Computed values

Ba₄As₂Te (Pnma) by r²SCAN+rVV10 → density 4.93 g/cm³, energy above competing phases 39 meV/atom, cohesive energy 4.08 eV/atom
RuRh₂Pt₆ (C2/m), (001) slab, slab thickness = 7.8 Å by LDA (remark: doubtful: it includes the strain energy of another functional's geometry) → surface energy 2.9 J/m2
CdBe₄S₂Se₃ (I4̄m2) by PBEsol → elastic constant C13 58.39 GPa, elastic constant C33 130.3 GPa, elastic constant C44 46.02 GPa, Poisson's ratio (Hill average) 0.276, longitudinal speed of sound in a polycrystal 5.620 km/s, transverse speed of sound in a polycrystal 3.125 km/s
LiY₆Al₃Se₁₄ (P3) by the Bethe-Salpeter equation (on r²SCAN's bands) → binding energy of the lowest singlet exciton by the Bethe-Salpeter equation 0.170 eV, separation of the lowest singlet from the first that isn't dark 0.000 meV
Ga2Al2N3P (Cmm2) by PBEsol+D3(BJ) (remark: doubtful: it includes the strain energy of another functional's geometry) → formation energy -0.7 eV/atom
TeOF₂ (P2₁) by r2SCAN → powder d 0.93 pm/V, largest d with pump and harmonic polarised alike 1.58 pm/V, Miller ratio 0.082 pm/V
SnTe (Pnma) by r²SCAN+rVV10 → mean electron effective mass 0.18 m_e
Mn₃Zn₂Ge₅ (Cmmm) by r2SCAN → largest atomic moment 3.84 μB, magnetisation 0.01 T, size of the spin polarisation at Fermi level 6 %, lead of parallel spins over the best other order -76 meV per magnetic atom
LaRhSe3 (Pnma) by r2SCAN → bulk modulus 85 GPa
BaSrCaMgSi₂O₈ (P3m1), holes by HSE06 + SOC → Seebeck coefficient at 600 K (doping 1e+18 per cm³) 836 μV/K, Seebeck coefficient at 600 K (doping 1e+19 per cm³) 637 μV/K, Seebeck coefficient at 600 K (doping 1e+20 per cm³) 439 μV/K, Seebeck coefficient at 600 K (doping 1e+21 per cm³) 241 μV/K
double perovskite calcium magnesium tungstate, point defect Vac_W by r²SCAN with HSE06 band edges (remark: further charges may be stable) → unpaired electrons (charge +4) 2, unpaired electrons (charge +3) 1, unpaired electrons (charge +2) 0.00, unpaired electrons (charge 0) 0.00, unpaired electrons (charge -2) 0.00
Ca2CrVO7 (Cm) by r²SCAN+U and HSE06 → elastic constant (C44) 39.0 GPa, elastic constant (C55) 45.1 GPa, elastic constant (C66) 30.1 GPa, elastic constant (C15) -7.7 GPa, elastic constant (C25) 22.1 GPa, elastic constant (C35) 5.1 GPa
Ba₃Sn₂O₇ (Cmmm) by r²SCAN+rVV10 → calculated least direct gap 2.70 eV, calculated band gap with spin-orbit coupling 2.59 eV
In₃Al₂N₂P₃ (R3m) by PBEsol → volume 19 Å³/atom
SrWPO2 (P4/mmm), at 4 GPa by PBEsol → density of states within about 0.2 eV of the Fermi level 0.253 states/eV per atom
Sc₆FeIn₂ (P6̄2m) by r2SCAN → absorption of a small sphere in water (400 to 700 nm) 19 μm²/μm³, absorption of a small sphere in water (700 to 1350 nm) 7.4 μm²/μm³
Ti₄ZnSi₇ (I4̄m2) by r2SCAN → states at the Fermi level 0.37 per eV per atom
rhombohedral ZnTiO₃(101̄4)/zinc-blende ZnTe(110) by r²SCAN+rVV10 → work of separation 0.55 J/m², shortest distance across 1.98 Å, interface dipole -0.01 eV
takedaite (tricalcium diborate) by an estimate of Ce³⁺'s light (PBEsol ΔSCF and a learned potential's force constants, scaled to measurement) → estimated energy of Ce³⁺'s 5d-4f emission 3.18 eV
PdCu₃ (Cmcm) by r2SCAN → volume 12 Å³/atom; vs experiment: PdCu3 (P4/mmm): volume = 12.50 Å³/atom (diffraction)
Sr₆YMn(BO₃)₆ (P1̄) by r²SCAN+U → rms displacement at 298 K (Mn, a) 0.068 Å, rms displacement at 298 K (Mn, b) 0.067 Å, rms displacement at 298 K (Mn, c) 0.075 Å, rms displacement at 298 K (B, a) 0.079 Å, rms displacement at 298 K (B, b) 0.078 Å, rms displacement at 298 K (B, c) 0.079 Å
AgCuCrF6 (C2/c), at 300 K by r²SCAN+U → median free path (heat carriers) 4.6 nm, median speed (heat carriers) 1.6 km/s, median lifetime (heat carriers) 3.0 ps
Gd2BiO2 (I4/mmm), +1% uniaxial strain along [001] by PBEsol → lowest optical phonon at the zone centre (negative if imaginary) 55.86 cm⁻¹
Fe₅Ni₄ (I4/mmm) by r2SCAN → net magnetic moment 1.9 μB/atom